| Compound | Symmetry | System | observed | Method | Remark | Result |
|---|---|---|---|---|---|---|
| ordered FeSe₀.₅S₁.₅ | Pm, monoclinic | temperature: 300 K | - | r2SCAN | - | cubic forces at classical thermal displacements percent of harmonic 10; four phonon percent of heat carrying phonons scattering 5; tunnelling percent of conductivity 0.00 |
| KNaAgBr₃ | P2₁/m, monoclinic | - | - | r2SCAN+rVV10 | - | hole mass (along b) 1.1 m_e; hole mass (at 7° from [101]) 13 m_e |
| chromium aluminium carbide | R3m, rhombohedral | - | Cr2AlC (211 MAX phase, P63/mmc): density = 5.24 g/cm³; Cr2AlC (P63/mmc): shear modulus = 116 GPa (sample of density 5.1 g/cm3), Poisson's ratio = 0.2, bulk modulus = 166 GPa (compression in a diamond-anvil cell); Cr2AlC (phase not stated): Young's modulus = 278 GPa (polycrystal, 298 K, hot-pressed with excess Al, single-phase) | r2SCAN | - | shear modulus 130 GPa; Young's modulus 311 GPa; Poisson ratio 0.19; density 5.28 g/cm³; hydrostatic bulk modulus 169 GPa; universal anisotropy index 0.04 |
| YSc₂Ir | Pnma, orthorhombic | - | - | r2SCAN | - | formation energy -0.62 eV/atom |
| Sr15Cu8SnO24 | P1 | - | - | r2SCAN+U | - | formation energy -2.28 eV/atom |
| ordered Mg₀.₅Zn₀.₅Se | Pmc2₁, orthorhombic | Li substitutional on Mg (Li_{Mg}), at the defect's most favorable μ limit | - | r2SCAN+rVV10 with HSE06 band edges | further charges may be stable | formation energy with Fermi level at valence band top (charge 0) 0.98 eV; formation energy with Fermi level at valence band top (charge -1) 1.58 eV |
| SnSiO₃ | R-3, rhombohedral | - | - | r2SCAN+rVV10 | - | isochoric specific heat at 298 K 0.426 J/(g K) |
| ZrAuGa₂ | P4/mmm, tetragonal | pressure: 1.5 GPa | - | r2SCAN | - | lowest optical phonon at the zone centre (negative if imaginary) 63.18 cm⁻¹ |